compound & space group & case & measured & theory & remark & result \\
\hline
orthorhombic RbCuCdF$_{6}$ & Imma, #74 & - & - & r2SCAN meta-GGA & - & fluorine 2p occupation number per atom 5.7; occupied F 2p band center relative to the valence band maximum -2.16 eV \\
monoclinic CaZnAs & C2/m, #12 & - & - & r2SCAN meta-GGA & - & B$_{0}$ 56 GPa \\
tetragonal hafnium germanate & I4$_{1}$/amd, #141 & electron transport & - & HSE06+SOC & - & (PF/τ)_max (300 K) 2.8 ×10¹⁰ W/(m K² s); (PF/τ)_max (600 K) 7.7 ×10¹⁰ W/(m K² s); (PF/τ)_max (900 K) 14 ×10¹⁰ W/(m K² s) \\
Sr4S3 & R-3m & (10-11) surface, 10.9 Å film & - & r2SCAN+SOC & - & calculated energy band gap 0.00 eV \\
LuOs3B2 & P6/mmm & - & volume 13.16 Å³/atom (diffraction) & r2SCAN meta-GGA & - & volume per atom 13.1 Å^3/atom \\
monoclinic HfV$_{2}$PtS$_{8}$ & C2/m, #12 & - & - & SevenNet-0 (machine-learned potential) & - & volume per atom 19.5 Å^3/atom \\
monoclinic CsYCd$_{2}$Br$_{8}$ & C2/m, #12 & - & - & r2SCAN+rVV10 & - & hole effective mass at 15° from the normal to the bc plane 1.2 m₀; m$_{h}$* (15° from c) 5.4 m₀; hole mass along the b-axis 11 m₀ \\
LaOBr & P4/nmm & - & LaOBr (tetragonal, P4/nmm): refractive index 2 (Tb- or Tm-doped phosphor) & HSE06 hybrid DFT & - & electronic contribution to the dielectric constant 4.14; refractive index 2.03; birefringence magnitude 0.067; reflectivity below the band gap 0.116; electronic polarisability 8.01 Å³ per formula unit \\
ZnSTe (Te content 12.5%)–ZnMgS (Zn content 56.25%) heterointerface grown on Zn$_{0.75}$Mg$_{0.25}$S(001) & - & - & - & HSE06+SOC & - & conduction band offset E$_{c}$(second layer) − E$_{c}$(first layer) 0.186 eV; valence band offset E$_{v}$(first layer) − E$_{v}$(second layer) 0.988 eV; calculated band gap of the first layer 2.619 eV; calculated band gap of the second layer 3.794 eV \\
orthorhombic HfGaSi & Imma, #74 & - & - & WC & - & average DOS within approximately ±0.2 eV of the Fermi level 0.576 states/eV per atom \\
rhombohedral BaYbPBr & R3m, #160 & - & - & r2SCAN+rVV10 & - & principal component of the electric field gradient at the bromine site -2.16 ×10²¹ V/m²; EFG asymmetry parameter η at the Br site 0.00; Br quadrupolar coupling magnitude 16.1 MHz; highest ν$_{NQR}$(Br) 8.07 MHz \\
cubic Ag$_{3}$TiS$_{4}$ & P$\bar{4}$3m, #215 & - & - & r2SCAN+rVV10 & - & principal component of the electric field gradient at the silver site -4.71 ×10²¹ V/m²; EFG asymmetry parameter η at the Ag site 0.00; principal component of the electric field gradient at the titanium site 0.00 ×10²¹ V/m²; principal component of the electric field gradient at the sulfur site -7.45 ×10²¹ V/m²; EFG asymmetry parameter η at the S site 0.00; S quadrupolar coupling magnitude 12.5 MHz \\
cubic Mo$_{3}$Pd & Pm$\bar{3}$n, #223 & - & - & rSCAN & - & enthalpy of formation 0.10 eV atom⁻¹ \\
cubic Rb$_{2}$HfTeO$_{6}$ & Fm$\bar{3}$m, #225 & - & - & r2SCAN+rVV10 & - & enthalpy of formation -2.27 eV atom⁻¹ \\
Ba5OS4 & I4 & - & - & r2SCAN meta-GGA & signs depend on the cell's orientation & second harmonic generation (SHG) coefficient d$_{33}$ 6.13 pm/V; second harmonic generation (SHG) coefficient d$_{31}$ -0.52 pm/V \\
Sn$_{0.111}$Hf$_{0.889}$Se$_{2}$ & P$\bar{3}$m1, #164 & random-alloy phase & - & HSE06 hybrid DFT & - & calculated energy band gap 0.96 eV \\
triclinic C$_{11}$H$_{24}$Cl$_{6}$Al$_{2}$Te$_{2}$ & P$\bar{1}$, #2 & - & - & HSE06+D3 & - & volume per atom 13.4 Å^3/atom \\
(111)-oriented tetragonal iron trigallide surface & P4$_{2}$/mnm, #136 & NSP calculation & - & r2SCAN meta-GGA & may be polar & γ$_{surf}$ 1.40 J/m^2 \\
arsenopyrite-type RuSbS & - & valence-band holes & - & r2SCAN+SOC & The undoped crystal's own electrons and holes change the coefficient by 10 μV/K or more up to 10¹⁹ per cm³ at 900 K, and the second set's often at heavier doping and lower temperature too. Those values hang on the gap, and on giving electrons and holes the same relaxation time. r2SCAN usually makes a gap too narrow. HSE06 gives these bands a gap of 1.49 eV & thermoelectric power (TEP) at 600 K with doping of 1e+18 per cubic centimetre 757 uV/K; thermoelectric power (TEP) at 600 K with doping of 1e+19 per cubic centimetre 559 uV/K; thermoelectric power (TEP) at 600 K with doping of 1e+20 per cubic centimetre 363 uV/K; thermoelectric power (TEP) at 600 K with doping of 1e+21 per cubic centimetre 177 uV/K \\
monoclinic BaCO3 & P21/m & - & - & r2SCAN meta-GGA & - & hole mass along the b-axis 2.1 m₀; m*$_{h}$ (5° off [10$\bar{1}$]) 2.3 m₀; m*$_{h}$ (20° off [101]) 11 m₀ \\
orthorhombic SrCoGa$_{4}$ & Pmma, #51 & - & - & r2SCAN meta-GGA & - & density of states at the Fermi level 0.33 per eV per atom \\
rhombohedral RbScS$_{2}$ & R$\bar{3}$m, #166 & at a temperature of 600 K & - & r2SCAN meta-GGA & - & phonon frequency below which 50% of the heat is carried 61 cm⁻¹; phonon frequency below which 90% of the heat is carried 225 cm⁻¹ \\
BaPdNpTe3 & P21/m & - & - & r2SCAN+rVV10 & - & distance between the nearest palladium and tellurium atoms 2.66 Å; distance between the nearest neptunium and tellurium atoms 3.07 Å; distance between the nearest barium and tellurium atoms 3.47 Å \\
palladium & - & - & bulk modulus 182 GPa (293 K) & r2SCAN meta-GGA & - & B$_{0}$ 182 GPa \\
monoclinic FeSbS & P2$_{1}$/c, #14 & substitutional Br on the S site & - & r2SCAN with HSE06 band edges & - & (0/+) donor level above the valence band 0.70 eV; (0/+) donor level below the conduction band 0.62 eV; (−/0) acceptor level above the valence band 1.26 eV; (−/0) acceptor level below the conduction band 0.05 eV \\
triclinic Li$_{2}$Y$_{14}$IrO$_{14}$I$_{18}$Cl & P$\bar{1}$, #2 & substitutional Ca on the Y site & - & r2SCAN, against HSE06's band edges & - & acceptor energy level E$_{A}$ measured from the top of the valence band 0.50 eV; energy separation between the deepest defect level and the nearest band edge 0.50 eV; photon energy at the acceptor emission maximum 1.31 eV; classical carrier capture barrier ΔE$_{b}$ 1.24 eV \\
triclinic NaCaP$_{3}$O$_{9}$ & P$\bar{1}$, #2 & - & - & r2SCAN meta-GGA & - & calculated energy band gap 6.37 eV \\
orthorhombic Rb$_{2}$As$_{3}$ & Fmmm, #69 & - & - & r2SCAN+rVV10 & - & lattice vibrational free energy at 50 K 19 meV atom⁻¹; lattice vibrational free energy at 100 K 10 meV atom⁻¹; lattice vibrational free energy at 200 K -21 meV atom⁻¹; lattice vibrational free energy at 298 K -64 meV atom⁻¹; lattice vibrational free energy at 600 K -239 meV atom⁻¹; lattice vibrational free energy at 1000 K -531 meV atom⁻¹ \\
trigonal BaLa$_{2}$GeTe$_{2}$ & P$\bar{3}$m1, #164 & - & - & HSE06 hybrid DFT & - & calculated direct band gap 0.45 eV; mass per unit volume 5.73 g/cc; energy relative to competing phases 35 meV atom⁻¹ \\
tetragonal YPt$_{5}$Al$_{2}$ & I4/mmm, #139 & - & - & r2SCAN meta-GGA & - & rms vibrational amplitude of yttrium along a single axis at T = 0 K 0.035 Å; rms vibrational amplitude of platinum along a single axis at T = 0 K 0.030 Å; rms vibrational amplitude of aluminum along a single axis at T = 0 K 0.048 Å \\
KLiFe2Br8 & P-3 & - & - & r2SCAN+U+rVV10 & - & principal component of the electric field gradient at the potassium site -0.146 ×10²¹ V/m²; EFG asymmetry parameter η at the K site 0.11; K quadrupolar coupling magnitude 0.213 MHz; highest ν$_{NQR}$(K) 0.107 MHz; principal component of the electric field gradient at the lithium site 0.00 ×10²¹ V/m²; principal component of the electric field gradient at the iron site 0.143 ×10²¹ V/m² \\
tetragonal strontium lanthanum aluminate & I4mm, #107 & at a temperature of 600 K & - & r2SCAN meta-GGA & - & phonon frequency below which 50% of the heat is carried 77 cm⁻¹; phonon frequency below which 90% of the heat is carried 452 cm⁻¹ \\